HSE06 predicts that Ni<sub>4</sub>In<sub>3</sub>Sn<sub>3</sub> in P2/m (superlattice, 1/1 stacking) has a calculated E<sub>gap</sub> of 0.0 eV.

r²SCAN+rVV10 with HSE06 band edges predicts that a N dopant on a Te site (N<sub>Te</sub>) in Cu<sub>2</sub>MgSnTe<sub>4</sub> in I-4 has a (0/-) defect level above the top of the valence band of 0.05 eV and a (0/-) defect level below the bottom of the conduction band of 0.66 eV.

r2SCAN predicts that SrAl<sub>2</sub>S<sub>4</sub> in Fddd (temperature: 600 K) has a lattice thermal conductivity (k<sub>L</sub>) of 1.7 W m⁻¹ K⁻¹, a lattice contribution to thermal conductivity in the isotopically pure limit of 1.7 W m⁻¹ K⁻¹, a lattice thermal conductivity κ<sub>L</sub> for 100 nm grains of 1.3 W m⁻¹ K⁻¹, a thermal diffusivity of the lattice of 0.99 mm²/s, an isochoric heat capacity per unit volume of 1.69 MJ/(m³ K) and an anharmonic phonon line width in % of frequency (heat-capacity-weighted average) of 3.1.

PBEsol predicts that SrPtZn in P4/nmm has an out-of-plane (c-axis) ρλ product of 67.28 10⁻¹⁶ Ω m².

HSE06+SOC predicts that ZnSe0.625Te0.375/Zn0.4375Cd0.1875Mg0.375Se0.75Te0.25 on InP(001) has an electron barrier from ZnSe<sub>0.625</sub>Te<sub>0.375</sub> into Zn<sub>0.4375</sub>Cd<sub>0.1875</sub>Mg<sub>0.375</sub>Se<sub>0.75</sub>Te<sub>0.25</sub> of -0.117 eV, a hole barrier from ZnSe<sub>0.625</sub>Te<sub>0.375</sub> into Zn<sub>0.4375</sub>Cd<sub>0.1875</sub>Mg<sub>0.375</sub>Se<sub>0.75</sub>Te<sub>0.25</sub> of 0.367 eV, a calculated bandgap of ZnSe<sub>0.625</sub>Te<sub>0.375</sub> of 1.838 eV and a calculated bandgap of Zn<sub>0.4375</sub>Cd<sub>0.1875</sub>Mg<sub>0.375</sub>Se<sub>0.75</sub>Te<sub>0.25</sub> of 2.088 eV.

r²SCAN+rVV10 predicts that hcp Sc in P63/mmc has an E<sub>form</sub> of 0.0 eV atom⁻¹.

MACE-MPA-0 (machine-learned potential) gives Nb<sub>3</sub>NiO<sub>8</sub> in Cm a B<sub>0</sub> of 143 GPa.

r²SCAN+rVV10 predicts that AgAl2Se4 in I-4 (remark: metallic, and in good metals electrons carry most of the heat) has a B/G ratio of 4.39, a speed of sound (longitudinal) of 3.24 km s⁻¹, a transverse sound velocity of 1.35 km s⁻¹, a v<sub>m</sub> of 1.53 km s⁻¹, a Debye characteristic temperature of 156 K and a κ<sub>ph</sub>,min of 0.39 W m⁻¹ K⁻¹.

r²SCAN+U gives NiSb(PO<sub>4</sub>)<sub>2</sub> in P2<sub>1</sub>/m a m<sub>e</sub>* along b of 0.56 m_e, an electron effective mass at 8° from c* of 8.5 m_e and a m<sub>e</sub>* (8° from [100]) of 16 m_e.

r²SCAN+U predicts that CaFe<sub>2</sub>O<sub>4</sub> in Cmcm has a V/N of 11 Å3/atom.

r²SCAN+rVV10 predicts that the BiPS<sub>4</sub> (101) surface in Ibca (outermost layer BiS<sub>4</sub>, subsurface S, from the bulk band edges) has an E<sub>vac</sub> − E<sub>VBM</sub> of 6.2 eV.

r2SCAN predicts that Sn<sub>3</sub>O<sub>4</sub> in Pbam has a bandgap (r2SCAN, SOC not included) of 1.34 eV. In experiments on Sn3O4 (phase not stated), the optical gap is 2.62 eV (hydrothermally grown microspheres).

r2SCAN gives a random alloy of Sn0.881S0.119O2 in P42/mnm a mean Sn–O NN distance of 2.08 Å and a mean S–O NN distance of 2.08 Å.

r²SCAN+rVV10 shifted to the HSE06 gap predicts that CsRb<sub>3</sub>Cl<sub>4</sub> in Cmmm has a static refractive index n(0) of 1.55, an ε<sub>∞</sub> of 2.41, an index of refraction at 589 nm of 1.57, a zero-frequency electronic birefringence Δn(0) of 0.000, an optical birefringence at 589 nm of 0.000 and an Abbe number of 50.

HSE06+D3(BJ) predicts that C<sub>4</sub>H<sub>20</sub>B<sub>4</sub>I<sub>2</sub>N<sub>2</sub>O<sub>6</sub> in P-1 (under 3 GPa pressure) (remark: doubtful) has a m<sub>h</sub>* (harmonic average over directions) of 7.995 m_e.

r2SCAN gives α-Zr an E<sub>form</sub> of 0.0 eV atom⁻¹.

r²SCAN+rVV10 gives P-4m2 InGaP2(001) [zincblende (100)] on Pa-3 PtP2(100) a shortest interatomic distance across the interface of 2.22 Å.

HSE06 gives interstitial Cu in orthorhombic YF3 in Pnma (remark: further charges may be stable) a ZPL of the conduction-band-to-defect transition (initial charge state +2) of 5.79 eV, a structural relaxation energy after a defect of charge +2 captures an electron of 2.00 eV, a ⟨ħω⟩ (e⁻ capture, initial q = +2) of 58 meV, a Huang–Rhys factor (lower bound) for electron capture in the +2 charge state of 34.5, a classical NMP barrier (e⁻ capture, initial charge state +2) of 1.79 eV and an emission maximum assuming radiative electron capture by a center of charge +2 of 3.79 eV.

r2SCAN gives LuZn12 in I4/mmm a modulus of rigidity of 60.8 GPa, a modulus of elasticity in tension of 151 GPa, a Poisson's ratio σ of 0.24, a density ρ of 8.24 g/cm^3, a bulk modulus under hydrostatic loading of 96.6 GPa and an elastic anisotropy (universal index) of 0.18.

r2SCAN gives Ti<sub>4</sub>CuN<sub>2</sub> in Cmcm a N quadrupolar coupling constant C<sub>Q</sub> (absolute value) of 0.111 MHz and a highest N NQR frequency of 0.095 MHz.

r²SCAN with HSE06 band edges gives a F dopant on an O site (F<sub>O</sub>) in MgCdO<sub>2</sub> in R-3m (at the defect's most favorable μ limit) a defect formation energy with E<sub>F</sub> halfway between the VBM and CBM of -0.56 eV.

vdW-DF-cx gives Eu2ZnGe2OS6 in P-421m a unit-cell parameter a of 9.290 Å and a unit cell dimension c of 6.066 Å. Measurements on it find a = 9.397, c = 6.159 Å (powder XRD).

r²SCAN+rVV10 predicts that glassy Se<sub>0.44</sub>Te<sub>0.3</sub>Sb<sub>0.2</sub>S<sub>0.06</sub> (remark: a learned potential made the glass) has a density ρ of 5.149 g/cm^3, a modulus of elasticity in tension of 17.7 GPa, a mean nearest-neighbour bond distance of 2.643 Å and a ΔE<sub>f</sub> of -0.0348 eV atom⁻¹.

r²SCAN+rVV10 gives Hf<sub>2</sub>AsTe<sub>2</sub> in R-3m an imaginary dielectric function ε<sub>2</sub> (interband only) at 3 eV of 9.5 and an imaginary dielectric function ε<sub>2</sub> (interband only) at 5 eV of 9.5.

r2SCAN predicts that Cu<sub>2</sub>AuAlS<sub>4</sub> in I-42m has a Fermi-level spin polarization of 8 %.

r2SCAN gives Gd<sub>4</sub>GeO<sub>8</sub> in Pnma an E(VB) − E(VB−1) in the spin channel of the valence-band maximum of 0.00 eV.

r2SCAN gives BaPd<sub>3</sub>Zn<sub>2</sub> in P6/mmm an E<sub>form</sub> of -0.7 eV atom⁻¹.

r2SCAN gives Sc<sub>5</sub>Pt<sub>4</sub>Mg in P4/mmm (at the lattice parameters of Sc<sub>5</sub>Pt<sub>4</sub>Zn) an electronic density of states near the Fermi level (within about 0.2 eV) of 0.544 states/eV per atom.

r2SCAN predicts that Tb2Fe2Si2C in C2/m has a V/N of 16 Å3/atom.

r2SCAN gives MnGaSe3 in Pnma (at 300 K) a cubic anharmonic force as a percentage of the harmonic force at classical thermal displacements of 21, a percentage share of four-phonon interactions in the scattering of heat-conducting phonons of 8 and a 100 × κ<sub>C</sub>/(κ<sub>P</sub> + κ<sub>C</sub>) of 6.

r2SCAN predicts that K2BeGeTe4 in I-4 (+2% biaxial strain in the (001) plane) has an energy relative to the unstrained structure of 3.809 meV per atom and an average in-plane stress (tensile positive) of 0.888 GPa.

r2SCAN gives PtAuSn<sub>2</sub> in Pmmn a DOS at E<sub>F</sub> of 0.36 per eV per atom.